Computed values

Ag₂SnTe₂Se in Cmc2₁; r²SCAN+rVV10; dE_g/dP: 18.8 meV/GPa; calculated band gap volume deformation potential: -0.85 eV; calculated logarithmic volume derivative of the minimum direct bandgap: -0.61 eV; B: 45.2 GPa
kesterite Ag₂ZnSiSe₄, 2p core orbital of silicon, reference: silicon, in space group 227; r2SCAN; binding energy relative to the valence band maximum: 100.50 eV; core-level shift: 1.71 eV; initial-state contribution to the core-level shift: 1.49 eV; final-state contribution to the core-level shift: 0.22 eV
Ba2Ag2ZrSe4S in Cm; HSE06; E_form: -1.46 eV/atom
Zn₂Mo₃O₈ in P6₃mc; PBE+D3; mean atomic volume: 11.1 Å³ per atom; vs expt.: volume = 11.06 Å³/atom (293 K, diffraction)